Measured properties

When NiIn (δ, B2, Pm-3m, Z = 1, phase stable above 760 C) is measured, the cell volume V is 29.5 Å³. When K3Fe6F19 (Cmcm, 224 atoms per cell, 294 K, diffraction) is measured, the cell volume V is 3105 Å³. When ZrV2 (MgCu2 type, Fd-3m, Z = 8) is measured, the cell volume V is 410.2 Å³. When ZnPb2Si2O7 (P-421m, 24 atoms per cell) is measured, the cell volume V is 334.4 Å³. Researchers measured As2Se3 (C2/m, 20 atoms per cell, diffraction) and found that its cell volume V is 462.5 Å³. When C5H16PO5N (P-1, Z = 2, 193 K, diffraction) is measured, the cell volume V is 473.7 Å³. When LiMgSb (cubic MgAgAs type (C1b, half-Heusler), F-43m, Z = 4, 300 K, neutron powder diffraction) is measured, the cell volume V is 290.4 Å³. When CuS (covelline, P63/mmc, 12 atoms per cell) is measured, the cell volume V is 206.2 Å³. When NiMnSb (C1_b half-Heusler, F-43m, 12 atoms per cell, 298 K) is measured, the cell volume V is 206.3 Å³. Researchers measured Cs2CrF6 (Fm-3m, 36 atoms per cell, diffraction) and found that its cell volume V is 734.4 Å³. When KInTe2 (I4/mcm, Z = 4, 296 K, diffraction) is measured, the cell volume V is 540.5 Å³. Researchers measured LiB3O5 (Pna21, 36 atoms per cell, 123 K, diffraction) and found that its cell volume V is 323.2 Å³. Researchers measured Y6Fe23 (Th6Mn23 type, Fm-3m, 116 atoms per cell, X-ray diffraction) and found that its cell volume V is 1772 Å³. Researchers measured H2O (ice VIII, I41/amd, Z = 8, 110 K, metastable at atmospheric pressure) and found that its cell volume V is 161 Å³. Researchers measured LaIn6Ni3 (Pmmn, 20 atoms per cell, diffraction) and found that its cell volume V is 402.5 Å³. Researchers measured Lu4CoB13 (P4/mnc, Z = 2, 298 K) and found that its cell volume V is 350.2 Å³.